[r2SCAN+rVV10] Ba7Ga4Sb9 in Pmmn: theoretical Eg (with SOC) = 0.00 eV
[DFT-r2SCAN] Ta6MoCr in I4/mmm: theoretical Eg (with SOC) = 0.00 eV
[DFT-HSE06] (Ga0.625Y0.375)2O3 in C2/m, randomly substituted solid solution (remark: The cell didn't keep the structure that is given, since its atoms moved up to 1.2 Å from their sites, so its values are those of a distorted form): theoretical Eg (with SOC) = 4.05 eV [observed: undoped Ga1.25Y0.75O3 (Ia-3d): optical gap 5.5 eV (295 K, absorption onset)]
[DFT-r2SCAN] LaMg3Pt2 in Immm: theoretical Eg (with SOC) = 0.00 eV